First-principles data

B2 RuAl in Pm-3m, +0.8% uniaxial strain along [110]
functional: PW91
calculated energy band gap: 0.00 eV
expt.: unstrained RuAl (Pm-3m): band gap 0 eV (metallic, no gap)

InGa2P3 in P3m1
functional: rSCAN
calculated energy band gap: 1.20 eV